crystal & space group & case & theory & remark & result & experiment \\
\hline
Mo2WMn6Si3 & C2/m & - & HSE06 hybrid DFT & - & average volume per atom 11.7 Å3/atom & - \\
orthorhombic FeSeS & Pmn2$_{1}$, No. 31 & 300 K & r2SCAN meta-GGA & - & cutoff frequency for 50% of the phonon heat transport 118 cm-1; cutoff frequency for 90% of the phonon heat transport 237 cm-1 & - \\
Ca2Au3Si & Cm & - & r2SCAN meta-GGA & - & interband contribution to ε$_{2}$ at 3 eV 9.3; interband contribution to ε$_{2}$ at 5 eV 5.6 & - \\
PdNi2B & Cmcm & +0.5% biaxial strain in the (001) plane & SCAN & - & N(E) within ~0.2 eV of E$_{F}$ 0.610 states/eV per atom & - \\
monoclinic AuYSrSe$_{3}$ & P2$_{1}$/m, No. 11 & - & HSE06+SOC & - & undoped electrical conductivity over relaxation time at 600 K 0.00083 ×10¹⁸ per Ω m s; undoped electrical conductivity over relaxation time at 900 K 0.027 ×10¹⁸ per Ω m s & - \\
rhombohedral Li$_{7}$N$_{2}$H & R$\bar{3}$m, No. 166 & - & r2SCAN shifted to the HSE06 gap & - & calculated offset of the absorption onset above the band gap 0.77 eV; direct optical absorption onset E$_{onset}$ at 10 μm⁻¹ 2.83 eV; α at 589 nm (direct transitions only) 0.00 per μm; η$_{max}$ of an ideal 0.5 μm thick solar cell (direct transitions only) 8.5 % & - \\
tetragonal Zn$_{4}$PdY$_{5}$ & P4/mmm, No. 123 & - & r2SCAN meta-GGA & - & plasma frequency ω$_{p}$ 3.70 eV; √⟨v_F²⟩ 3.87 ×10⁵ m/s; electrical resistivity times electron MFP 15.1 ×10⁻¹⁶ Ω m²; minimum plasma frequency 2.95 eV; ω$_{p}$,max 4.02 eV; ρ$_{0λ}$ along the best axis 13.2 ×10⁻¹⁶ Ω m² & - \\
trigonal TiPuKO$_{6}$ & P$\bar{3}$1c, No. 163 & - & r2SCAN meta-GGA & - & Ti–O nearest-neighbor distance 1.97 Å; Pu–O nearest-neighbor distance 1.99 Å; K–O nearest-neighbor distance 2.75 Å & - \\
orthorhombic CrTaTi & Imma, No. 74 & - & r2SCAN meta-GGA & - & highest magnetic moment on any atom 1.86 μ_B; μ$_{0M}$ 0.00 T; unsigned degree of spin polarisation at E$_{F}$ 0.00 %; E(lowest non-FM order) − E(FM) -58 meV per magnetic atom & - \\
rhombohedral AgCa$_{2}$LiCl$_{6}$ & R3, No. 146 & biaxially strained by +2% in the (0001) plane & r2SCANh & - & calculated direct gap E$_{g}$,dir 5.071 eV & - \\
Tm/CdSe(10$\bar{1}$0) Schottky contact & - & - & r2SCAN meta-GGA & - & energy per unit interface area -2.60 J/m^2 & - \\
monoclinic YP$_{5}$ & P2$_{1}$/m, No. 11 & 300 K & r2SCAN meta-GGA & - & a-axis phonon thermal conductivity κ$_{ph}$ 7.2 W/m·K; lattice thermal conductivity κ$_{l}$ in the b direction 11 W/m·K; lattice thermal conductivity along the c axis 10 W/m·K & - \\
orthorhombic NiTi$_{4}$C$_{2}$ & Cmcm, No. 63 & - & r2SCAN meta-GGA & metallic, and in good metals electrons carry most of the heat & bulk-to-shear modulus ratio 1.69; longitudinal sound velocity v$_{L}$ 8.15 km s⁻¹; transverse speed of sound 4.69 km s⁻¹; average speed of sound 5.21 km s⁻¹; Debye temperature θ$_{D}$ 670 K; glass limit of κ$_{lat}$ 1.8 W/m·K & - \\
trigonal Ra$_{2}$PoBr$_{2}$ & P$\bar{3}$m1, No. 164 & - & r2SCAN+rVV10 & - & VB1–VB2 splitting 0.00 eV & - \\
hexagonal Sn$_{2}$Al$_{3}$CuCa$_{3}$ & P$\bar{6}$2m, No. 189 & - & r2SCAN meta-GGA & - & Cu 3d PDOS per atom integrated over occupied states 9.7; occupied Cu 3d band center relative to the Fermi level -3.31 eV; Al 3p PDOS per atom integrated over occupied states 2.5; occupied Al 3p band center relative to the Fermi level -2.94 eV; Sn 5s PDOS per atom integrated over occupied states 1.5; occupied Sn 5s band center relative to the Fermi level -7.46 eV & - \\
rhombohedral ScAgTe$_{2}$ & R3m, No. 160 & - & r2SCAN+rVV10 & - & CBM effective mass 0.60 m_0 & - \\
tetragonal Al$_{2}$PtMo & P4/mmm, No. 123 & constrained to the MoCuAl$_{2}$ lattice & PBEsol+DMFT & - & maximum dynamically screened moment of a d shell in the paramagnetic state 0.422 μ_B; maximum equal-time d-shell moment 1.757 μ_B; quasiparticle mass renormalization 1.346 & - \\
C8H18Cu3N12O6S2 & P-1 & - & r2SCAN+rVV10 & - & energy above the convex hull 371 meV/atom; E$_{coh}$ 4.17 eV atom⁻¹; density ρ 1.99 g/cm3 & - \\
c-BAs & - & biaxially strained by +2% in the (110) plane & DD-r2SCANH & - & calculated direct gap E$_{g}$,dir 3.587 eV & unstrained BAs (zinc blende, F-43m): smallest direct gap = 4.12 eV (300 K, spectroscopic ellipsometry) \\
hexagonal Zn$_{2}$Sc & P$\bar{6}$2m, No. 189 & - & r2SCAN meta-GGA & - & maximum ρλ over the transport axes 34.5 ×10⁻¹⁶ Ω m² & - \\
orthorhombic IrCo & Pmma, No. 51 & - & r2SCAN meta-GGA & - & Co 3d PDOS per atom integrated over occupied states 7.6; occupied Co 3d band center relative to the Fermi level -2.87 eV; Ir 5d PDOS per atom integrated over occupied states 8.0; occupied Ir 5d band center relative to the Fermi level -3.67 eV & - \\
SrGdZn2Ga2 & P-3m1 & - & PET-OMat-S (machine-learned potential) & - & Voigt–Reuss–Hill shear modulus 31.66 GPa; Hill-averaged Young's modulus 77.53 GPa; elastic tensor component C$_{11}$ 115.8 GPa; elastic tensor component C$_{12}$ 21.47 GPa; elastic tensor component C$_{13}$ 25.49 GPa; elastic tensor component C$_{33}$ 61.44 GPa & - \\
monoclinic Ag$_{2}$Sr$_{3}$Ge$_{4}$ & C2/m, No. 12 & - & r2SCAN meta-GGA & - & principal EFG component V$_{zz}$ at the Ag site 12.0 ×10²¹ V/m²; electric field gradient asymmetry η at the silver nucleus 0.24 & - \\
hexagonal Sn$_{3}$Rh$_{6}$LaSi & P$\bar{6}$m2, No. 187 & - & r2SCAN meta-GGA & - & mean Bader effective charge Q$_{B}$ of La 1.53 e; mean Bader effective charge Q$_{B}$ of Rh -0.58 e; mean Bader effective charge Q$_{B}$ of Sn 0.36 e; mean Bader effective charge Q$_{B}$ of Si 0.90 e & - \\
monoclinic In$_{2}$BaAs$_{2}$ & P2/m, No. 10 & - & r2SCAN+SOC & The undoped crystal's own electrons and holes change the coefficient by 10 μV/K or more up to 10¹⁸ per cm³ at 600 K and up to 10¹⁹ at 900 K, and the second set's often at heavier doping and lower temperature too. Those values hang on the gap, and on giving electrons and holes the same relaxation time. r2SCAN usually makes a gap too narrow. HSE06 gives these bands a gap of 0.67 eV & intrinsic electrical conductivity in the most conductive direction divided by the relaxation time at room temperature 0.00010 ×10¹⁸ per Ω m s; intrinsic electrical conductivity in the most conductive direction divided by the relaxation time at 600 K 0.032 ×10¹⁸ per Ω m s; intrinsic electrical conductivity in the most conductive direction divided by the relaxation time at 900 K 0.26 ×10¹⁸ per Ω m s; undoped electrical conductivity over relaxation time along the second principal axis at room temperature 7.6e-05 ×10¹⁸ per Ω m s; undoped electrical conductivity over relaxation time along the second principal axis at 600 K 0.027 ×10¹⁸ per Ω m s; undoped electrical conductivity over relaxation time along the second principal axis at 900 K 0.24 ×10¹⁸ per Ω m s & - \\
(310)-oriented orthorhombic ordered Sr$_{0.5}$Ca$_{0.5}$Al$_{2}$O$_{4}$ surface & Imm2, No. 44 & - & r2SCAN meta-GGA & - & surface energy γ 1.52 J/m^2 & - \\
hexagonal Al$_{3}$Nb$_{12}$C$_{8}$ & P6$_{3}$/mcm, No. 193 & nonmagnetic calculation & r2SCAN meta-GGA & - & calculated band gap E$_{g}$ 0.00 eV & - \\
trigonal ordered Cd$_{0.25}$Zn$_{0.75}$O & P3m1, No. 156 & - & r2SCAN meta-GGA & - & shear modulus G 31.3 GPa; elastic modulus 87.1 GPa; negative ratio of transverse to axial strain 0.39; density ρ 6.04 g/cm3; incompressibility K 133 GPa; A$_{U}$ 0.46 & - \\
hexagonal Sn$_{2}$Nb & P6$_{4}$22, No. 181 & - & PET-MAD-S 1.6 (machine-learned potential) & - & formation energy from the elements -0.09 eV atom⁻¹ & - \\
zircon-type ScPO4 & I41/amd & C on O's site & r2SCAN with HSE06 band edges & further charges may be stable & ZPL energy for hole capture by the -1 charge state 3.66 eV; reorganization energy for hole capture by the q = -1 defect 1.01 eV; mean phonon energy E$_{ph}$ for capture of a hole by the -1 charge state 84 meV; lower-bound estimate of the Huang–Rhys parameter S for hole trapping in charge state -1 12.1; classical barrier ΔE$_{b}$ for non-radiative hole capture in the -1 charge state 1.74 eV; emission peak energy for radiative hole capture in charge state -1 2.65 eV & - \\
a-As$_{49}$Te$_{30}$Se$_{21}$ (at.%) & - & - & r2SCAN+rVV10 & a learned potential made the glass; its conductivities tend to be high & κ$_{min}$ (Cahill-Pohl, 300 K) 0.26 W/m·K; high-temperature minimum thermal conductivity (Cahill model) 0.26 W/m·K; P-wave velocity V$_{P}$ 2.22 km s⁻¹; shear wave velocity 1.19 km s⁻¹ & - \\
LaAuN & P4/nmm & - & HSE06 hybrid DFT & - & calculated E$_{gap}$ with SO coupling 0.00 eV & - \\